DFT results

## hexagonal In2Ni4YLa (space group #187)
DFT (LDA) results
formation energy per atom: -0.41 eV per atom

## trigonal PaFr2Cl6 (space group #164)
r²SCAN+rVV10 results
magnetization M: 0.11 μ_B/atom

## NiAl (110)/anti-CdI2-structured Nb2C (01−11)
r²SCAN+rVV10 results
separation work: 3.30 J m⁻²
work of adhesion Wad (at most 2γ_metal): 3.30 J m⁻²
equilibrium wetting angle θeq: 49 °
vertical distance across the interface: 2.05 angstrom

## Cs2TaI5Cl (space group I4mm)
r²SCAN+rVV10 shifted to the HSE06 gap results
n⊥c (λ = 589 nm): 2.23
index of refraction for c-polarized light (589 nm): 2.28

## Cd3O2S (space group Cc), In on Cd's site, site 4a at 0 0.08 0, in the growth that favours it most
r²SCAN with HSE06 band edges results
remark: further charges may be stable; Its formation energy is below zero at every Fermi level, so either the crystal takes up this defect in bulk, or a competing phase that would limit it isn't listed
defect formation energy E^f for a mid-gap Fermi level: -0.90 eV

## KCl (100) (Fm-3m) on CaO2 (001) (I4/mmm)
r²SCAN+rVV10 results
ideal work of separation (W_sep): 0.31 J m⁻²
shortest film–substrate distance: 2.69 angstrom
interfacial dipole energy: -0.20 eV

## orthorhombic Ag2RaGeSe4 (space group #23)
r²SCAN+rVV10 results
computed lowest direct bandgap: 0.56 eV
computed band gap including spin-orbit coupling: 0.56 eV

## tetragonal ZrBaN2 (space group #129)
DFT-HSE06 results
computed VBM–CBM gap: 2.07 eV
experiment: band gap 1.97 eV (polycrystal, optical absorption edge)

## AlYO3, (010) thin film, ~11 Å thick, indexed on the ordered crystal's axes, outermost O replaced by Se
DFT (LDA) results
CBM depth below vacuum: 4.73 eV

## kukharenkoite-(La) (Ba2LaC3O9F)
DFT-r2SCAN results
electron mass parallel to the b-axis: 49 m₀

## Ba5PuN4H2 (space group Amm2)
DFT-r2SCAN results
convex hull distance ΔE_hull: 30 meV atom⁻¹
E_coh: 3.93 eV per atom
density: 5.84 g/cm^3
spin-orbit-corrected formation energy per atom: -0.841 eV per atom

## I41/amd Sn(100) on P63/mmc Zr(10-11)
r²SCAN+rVV10 results
ideal work of separation (W_sep): 3.08 J m⁻²
shortest film–substrate distance: 2.97 angstrom
Φ(Sn) − Φ(Zr): 0.252 eV